Calculated properties

Al2SiO5 (Pm, #6) by r2SCAN => DOS effective mass m_d* of the conduction band 0.45 m_0, effective density of states in the conduction band at 300 K 7.6e+18 per cm³, CB1–CB2 separation 1.30 eV, hole mass 13 m_0, hole density-of-states effective mass 7.8 m_0, hole effective density of states (Nv) at 300 K 5.4e+20 per cm³
Yb2(CN2)3 (R-3c, #167) by r2SCAN => n(N 2p) per atom summed over filled states 3.9, occupied N 2p band center relative to the valence band maximum -3.29 eV
C6H22N4O16P4Zn4 (P-1) by r2SCAN+rVV10 shifted to the HSE06 gap => refractive index n (λ → ∞) 1.63, optical dielectric constant 2.65, refractive index at 589 nm 1.64, Δn(λ → ∞) 0.021, Δn(589 nm) 0.022, ν_d 75
TaMnRuAl (P4mm, #99) by r2SCAN => magnitude of e²qQ/h at the Mn site 17.5 MHz, highest NQR transition frequency for Mn 4.71 MHz, main component V_zz of the EFG tensor at Ru -6.18 ×10²¹ V/m², asymmetry parameter η of the Ru EFG tensor 0.05, magnitude of e²qQ/h at the Ru site 68.7 MHz, highest NQR transition frequency for Ru 20.6 MHz
GeP (R-3m) by BEEF-vdW (remark: doubtful: the gap is so narrow that the bands may be crossed or inverted) => calculated E_g^dir 0.848 eV [observed: GeP (C2/m): band gap 0.9 eV]
K4Bi2Si2O7(CO3)2 (R-3m, #166) by HSE06 => calculated VBM–CBM gap 5.12 eV
Ca2MoO4F (C2/m, #12) by r2SCAN+U => elastic stiffness C46 34.0 GPa
UCoGa (P-62m, #189) by r2SCAN => mean interband ε″ (800–2500 nm) 40
CuTeSe2 (Cm, #8) by r2SCAN+rVV10 => heat of formation 0.01 eV atom⁻¹
SrCaNi (P21/m) by r2SCAN+rVV10 => G 9.2 GPa, modulus of elasticity 24.0 GPa, Poisson coefficient 0.30, crystal density 3.23 g/cm^3, inverse volume compressibility 19.8 GPa, universal anisotropic index 6.8
LaYPtPd (Amm2, #38) by r2SCAN+SOC => calculated VBM–CBM gap 0.00 eV
V2Pt9Au (P4/mmm, #123) by r2SCAN => main component V_zz of the EFG tensor at V -2.51 ×10²¹ V/m², asymmetry parameter η of the V EFG tensor 0.00, magnitude of e²qQ/h at the V site 3.16 MHz, highest NQR transition frequency for V 0.677 MHz
HfCo2Au (P4/mmm, #123) by r2SCAN+SOC => net spin magnetization 0.19 T
Ho2Ga3Si (Pmm2, #25) by r2SCAN with the coupling to phonons => Sommerfeld coefficient γ (r2SCAN, SOC-corrected where applicable) 6.49 mJ/(mol K²)
Zn3MnF8 (Cm, #8) by r2SCAN+U => Zn a-axis RMS displacement at 298 K 0.116 angstrom, b-axis RMS displacement of Zn at 298 K 0.104 angstrom, square root of the c-axis mean-square displacement (MSD) of Zn at 298 K 0.108 angstrom, Mn a-axis RMS displacement at 298 K 0.117 angstrom, b-axis RMS displacement of Mn at 298 K 0.099 angstrom, square root of the c-axis mean-square displacement (MSD) of Mn at 298 K 0.119 angstrom
Ag3Zn2Al6 (R-3m, #166) by r2SCAN => ρλ product along the least favorable axis 15.6 ×10⁻¹⁶ Ω m²
Ba3ZnON2 (P4/mmm, #123), C substituting for O (C_O), in the growth that favours it most by r2SCAN with HSE06 band edges (remark: further charges may be stable) => formation energy (E_F = E_g/2) 4.45 eV
Hf2Co3Al (P-3m1, #164), double counting: fixed, kelvin: 600 by r2SCAN+DMFT at 600 K with a fixed double counting => magnetic-ion PDOS normalized to the total DOS at the poorer DMFT gap edge (0 when the gap is absent or determined by a wide band) 0.00 %
scheelite HfGeO4 by r2SCAN => magnitude of e²qQ/h at the Ge site 39.4 MHz, highest NQR transition frequency for Ge 6.56 MHz, main component V_zz of the EFG tensor at O 9.18 ×10²¹ V/m², asymmetry parameter η of the O EFG tensor 0.56, magnitude of e²qQ/h at the O site 5.68 MHz, highest NQR transition frequency for O 1.62 MHz
Zr4BiSb (I4mm, #107) by r2SCAN => G 26.1 GPa, modulus of elasticity 72.5 GPa, Poisson coefficient 0.39, crystal density 8.27 g/cm^3, inverse volume compressibility 108 GPa, universal anisotropic index 4.0
PdSiSe (Pca2_1, #29) by r2SCAN => ΔE_hull 137 meV per atom, cohesive energy 4.23 eV atom⁻¹, crystal density 6.61 g/cm^3
Mg4Ag3 (R-3, #148) by r2SCAN => G 30.4 GPa, modulus of elasticity 78.9 GPa, Poisson coefficient 0.30, crystal density 5.40 g/cm^3, inverse volume compressibility 64.7 GPa, universal anisotropic index 3.2
CeSn2S4 (Cmcm, #63) by r2SCAN => density of states at the Fermi level with spin-orbit coupling 0.79 per eV per atom
Sc3AgGa2 (P4/mmm, #123) by optPBE-vdW => wavenumber of the lowest-lying optical phonon at the Brillouin zone centre (negative if imaginary) 82.07 cm^-1
Y2BiO (P4/nmm, #129) by r2SCAN => V/N 22.4 Å3/atom
C12H12N2O5SZn (P-1, #2) by r2SCAN+rVV10 => DOS effective mass m_d* of the conduction band 11 m_0, effective density of states in the conduction band at 300 K 8.5e+20 per cm³, CB1–CB2 separation 0.07 eV, hole density-of-states effective mass 17 m_0, hole effective density of states (Nv) at 300 K 1.7e+21 per cm³, ΔE(VB1–VB2) 0.42 eV
CsRb2AgF5 (Immm, #71) by HSE06 => calculated direct band gap 1.02 eV
Sc3RhGa3Si2 (P-62m) by r2SCAN => V/N 16.8 Å3/atom
MnGe2F6 (C2/c, #15) by r2SCAN+U => crystal density 3.87 g/cm^3
Li2ThS3 (C2/m, #12) by r2SCAN => mean Li Bader volume 4.1 Å³, mean Th Bader volume 20.3 Å³, mean S Bader volume 33.3 Å³
Y3Rh2Ga9 (Immm, #71) by r2SCAN => interband part of Im ε(ω) at a photon energy of 0.5 eV 30, interband part of Im ε(ω) at a photon energy of 0.75 eV 21, interband part of Im ε(ω) at a photon energy of 1 eV 30, interband part of Im ε(ω) at a photon energy of 1.25 eV 26, interband part of Im ε(ω) at a photon energy of 1.5 eV 34, interband part of Im ε(ω) at a photon energy of 2 eV 28
BaYCoMnO5 (Cm, #8) by r2SCAN+U => Drude plasma energy ħΩ_p 2.33 eV, √⟨v_F²⟩ 4.97 ×10⁵ m/s, resistivity–mean free path product (ρλ) 46.7 ×10⁻¹⁶ Ω m², smallest principal plasma frequency 0.07 eV, maximum plasma frequency 2.88 eV, ρλ along the most favorable axis 30.9 ×10⁻¹⁶ Ω m²